Cadmium (Cd)
Ionization potential: 868 kJ/mol

Zirconium (Zr)
Ionization potential: 640 kJ/mol

Cm
Ionization potential: 578 kJ/mol

Lead (Pb)
Ionization potential: 716 kJ/mol

Gallium (Ga)
Ionization potential: 579 kJ/mol

Americium (Am)
Ionization potential: 576 kJ/mol